Simulation summary

crystal	space group	system	functional	remark	result	lab value
Y2ZnAs2Se	R3m	-	r2SCAN+rVV10	-	ρ 5.47 g/cm3; ΔE vs. competing phases 11 meV atom⁻¹; cohesion energy 4.68 eV atom⁻¹; DOS at EF 0.03 per eV per atom	-
Pd5PtGa2	Pbam	-	DFT (r2SCAN)	-	imaginary part of the interband dielectric function at 3 eV 14; imaginary part of the interband dielectric function at 5 eV 6.5	-
SrNi2Ge	P6_3/mmc	Pd(Ni) defect, 1 in 16	TM	doubtful: it includes the strain energy of another functional's geometry	substitutional energy -0.32 eV	-
Rb2LiCrI6	P-3m1	-	WC	-	hole effective mass mh* harmonically averaged over directions 0.864 m₀; maximum local spin moment 2.809 Bohr magnetons; MAE (positive for easy axis) 0.007 meV atom⁻¹; E_MCA/V (easy axis positive) 0.031 MJ/m³; orbital magnetic moment of the most magnetic element 0.080 Bohr magnetons	-
monoclinic HfO2	-	Al(Hf)–La(Hf) pair	hybrid DFT (HSE06)	the host may rearrange around Al_Hf–La_Hf(0)	metastable trap level Et − Ev (0/-1) 1.70 eV; metastable trap depth Ec − Et (0/-1) 3.98 eV	-
sarrabusite (Pb5Cu(SeO3)4Cl4)	-	-	r2SCAN+U	-	V/N 18.1 Å^3/atom	volume 18.39 Å³/atom (diffraction)
Al3NiRh	P3m1	-	PET-OMat-S (machine-learned potential)	-	Hill shear modulus 64.20 GPa; E_VRH 166.6 GPa; C11 215.5 GPa; C12 103.7 GPa; C13 84.99 GPa; C33 256.9 GPa	-
Sr3Cr2TiO9	C2	-	r2SCAN+U	-	mean on-site interatomic force constant (IFC) for Sr 107 N/m; mean on-site interatomic force constant (IFC) for Cr 364 N/m; mean on-site interatomic force constant (IFC) for Ti 313 N/m; mean on-site interatomic force constant (IFC) for O 184 N/m	-
PtBe5	F-43m	-	HSE06+SOC	-	S (undoped, 300 K) 223 uV/K; S (undoped, 600 K) 172 uV/K; S (undoped, 900 K) 127 uV/K	-
TlAt	Fm-3m	-	PET-MAD-S 1.6 (machine-learned potential)	-	formation enthalpy -0.76 eV atom⁻¹	-
Na3Sr2WO6	C2/m	-	r2SCAN+U	-	energy above hull (E_hull) 69 meV atom⁻¹; ρ 5.15 g/cm3	-
HgN2F2	C2/m	-	hybrid DFT (HSE06)	-	calculated bandgap energy 3.88 eV	-
Ni9In3H2	P-3m1	-	DFT (r2SCAN)	the magnetic order is undecided	site magnetic moment (max.) 0.14 Bohr magnetons; Js 0.06 T; modulus of the electron spin polarization P(EF) 63 %; energy of the lowest non-ferromagnetic order relative to the ferromagnetic state 2 meV per magnetic atom	-
Zn3SeS2	Cc	-	DFT (r2SCAN)	-	maximum e33 over all directions 0.09 C m⁻²; maximum longitudinal piezoelectric coefficient d33* 1.0 pC/N; maximum shear piezoelectric response d_shear 1.8 pC/N; absolute value of the hydrostatic piezoelectric charge coefficient 0.0 pC/N; effective g33 along the optimum direction 12.8 mV m/N; maximum thickness-mode electromechanical coupling coefficient k_t² 0.1 %	-
NaCeMo2O8	I-4	-	hybrid DFT (HSE06)	-	maximum absolute local magnetic moment on Ce (atomic-sphere integration) 0.95 Bohr magnetons	-
(010) BaAuBiSe3 surface	P2_1/m	6.4 Å film	SCAN+rVV10	doubtful: the cells may differ in a second way, such as a distortion that only some of them made, so their differences needn't come from the stated change	surface ionisation energy 4.47 eV	-